According to r²SCAN, DyThAsS2 (space group Pnma, No. 62) has a volume per atom of 23.7 Å3/atom. At the PBE+D3(BJ) level, Be (space group P6_3/mmc, No. 194) shows a N(E) within ~0.2 eV of E_F of 0.049 states/eV per atom. According to GGA-PBE, CsRbMoO4 (space group P6_3mc, No. 186) has a density of 3.48 g cm⁻³ and an E_coh of 5.01 eV/atom. At the GGA-PBE level, Pb2SnSe3 (space group Pmmm, No. 47) (at 1.5 GPa) shows a calculated bandgap energy of 0.00 eV. Experimentally, Pb2SnSe3 (alloy, Fm-3m) has a band gap of 0.1 eV (film, doped, 2 K, infrared Landau-level magneto-spectroscopy). According to HSE06, Fe(OH)2F (space group C222_1, No. 20) has a calculated bandgap energy of 4.64 eV. At the r²SCAN level, BaMgAsH (space group P6_3mc, No. 186) shows a calculated bandgap energy of 1.49 eV. According to r²SCAN, quadruple perovskite YCu3Cr4O12 has a net magnetic moment μ of 0.00 μ_B/atom. At the r²SCAN+rVV10 level, LaInTe2 (space group R-3m, No. 166) shows a volume per atom of 36.5 Å3/atom. At the r²SCAN+rVV10 level, Tl2FeGaSe4 (space group I-42m, No. 121) shows a hole effective mass in the heaviest direction of 4.00 m_0, an energy separation to the next band at the valence band maximum of 0.20 eV, a closest approach in energy of the next band to the lowest conduction band in the vicinity of the CBM of 0.17 eV and a smallest separation ΔE_min to the next band for near-edge hole states of 0.11 eV. At the GGA-PBE level, SrCaGd2O5 (space group Cmcm, No. 63) shows a maximum local moment m_max of 6.76 μB, a magnetisation μ_0M of 0.00 T and an E(lowest non-FM order) − E(FM) of -4.8 meV per magnetic atom. According to PET-MAD-S 1.6+D3(BJ) (machine-learned potential), a 2D form of ZrSSe (two monolayers stacked with a 180° twist, sulfur above zirconium) has a bilayer binding energy of 0.327 J/m^2. At the r²SCAN level, K2Be2TeS4 (space group C2/m) shows an ε(0) of 15.8.